According to PET-MAD-S 1.6 (machine-learned potential), ZnSiN2 in R-3m has a C44 of 50.32 GPa, a Hill-averaged Poisson ratio of 0.298, an aggregate compressional wave velocity VP of 8.254 km/s, a polycrystalline shear wave velocity of 4.426 km/s and an elastic Debye temperature θD of 721.1 K.

At the DFT (r2SCAN) level, Li2In5 in P4/mbm shows a density of states at the Fermi level of 0.36 per eV per atom.

According to hybrid DFT (HSE06), SrEu(CN2)I2 in Cm has a calculated direct band gap of 3.20 eV and a calculated band gap with SOC of 2.93 eV.

At the DFT (r2SCAN) level, Li4SrBr6 in Cmcm, No. 63 shows an EFG Vzz (Sr) of 3.09 ×10²¹ V/m², a Sr quadrupolar asymmetry parameter ηQ of 0.73, a magnitude of the Sr quadrupole coupling constant of 22.8 MHz and a highest Sr NQR frequency of 3.63 MHz.

In the lab, Lu2C3N6 (R32) shows a volume of 15.16 Å³/atom (293 K, diffraction). According to DFT (r2SCAN), Lu2C3N6 in C2/m, No. 12 has a mean atomic volume of 12.0 A^3/atom.

According to DFT (r2SCAN), InTe in R3m has a refractive index for light polarized perpendicular to the c axis of 2.962 and a refractive index nc (E ∥ c) of 2.853.

According to r2SCAN+rVV10, tin ditelluride (SnTe2) in Pbca, No. 61 has a plasma frequency of 1.34 eV, a √⟨v_F²⟩ of 3.84 ×10⁵ m/s, a ρ0λ product of 119 ×10⁻¹⁶ Ω m², a minimum plasma frequency of 1.33 eV, a maximum Drude plasma frequency of 1.36 eV and a best-axis ρλ of 117 ×10⁻¹⁶ Ω m².

At the DFT (r2SCAN) level, CaBeAsF in P4/nmm, No. 129 shows a mean Bader charge on calcium atoms of 1.59 e, a mean Bader charge on beryllium atoms of 1.58 e, a mean Bader charge on arsenic atoms of -2.32 e and a mean Bader charge on fluorine atoms of -0.86 e.

At the PBEsol+U level, NiBiF5 in C2/c, No. 15 (remark: not the ground state) shows a highest spin magnetic moment among all atomic sites of 1.767 Bohr magnetons.

At the DFT (r2SCAN) level, the (010) surface plane of potassium aurate (KAuO2) in Pmmm, No. 47 (terminated by half a plane of K, with AuO2 beneath) shows a surface energy σ of 0.29 J/m^2.

At the r2SCAN+rVV10 level, lead(100) (Fm-3m) deposited on strontium selenide (100) (Fm-3m) shows a shortest nearest-neighbor distance across the interface of 3.16 Å and an interface dipole Δ of 0.709 eV.

At the MACE-MPA-0 (machine-learned potential) level, Pd5Pt in P4/mmm, No. 123 shows a C44 of 78.76 GPa, a Hill-averaged Poisson ratio of 0.354, an aggregate compressional wave velocity VP of 4.205 km/s, a polycrystalline shear wave velocity of 2.000 km/s and an elastic Debye temperature θD of 268.7 K.

According to r2SCAN+rVV10 with HSE06 band edges, Fm-3m Li2O(111) on P3221 SiO2(10-10) has a VBO (Li2O − SiO2) of 1.85 eV and a CBO (Li2O − SiO2) of 0.653 eV.

According to DFT (r2SCAN), LaFe4Sb12 in Im-3, No. 204 has a highest Sb NQR frequency of 68.5 MHz.

When unstrained SrWO4 (I41/a) is measured, the refractive index is 1.8618 (at 589 nm, in the basal plane). At the HSE06+BSE level, scheelite SrWO4 in I41/a (-3.6% biaxial strain in the (110) plane) shows an EB of the lowest-lying direct exciton of 1.626 eV, a lowest dipole-allowed exciton energy of 4.594 eV and a RI at 589 nm (incl. excitons) of 1.972.

At the DFT (r2SCAN) level, Ca6MgAg2 in Immm, No. 71 shows a modulus of rigidity (G) of 11.1 GPa, an E-modulus of 29.2 GPa, a Poisson's ratio σ of 0.31, a ρ of 2.69 g/cm^3, a bulk modulus under hydrostatic loading of 25.9 GPa and a universal anisotropy index A^U of 0.07.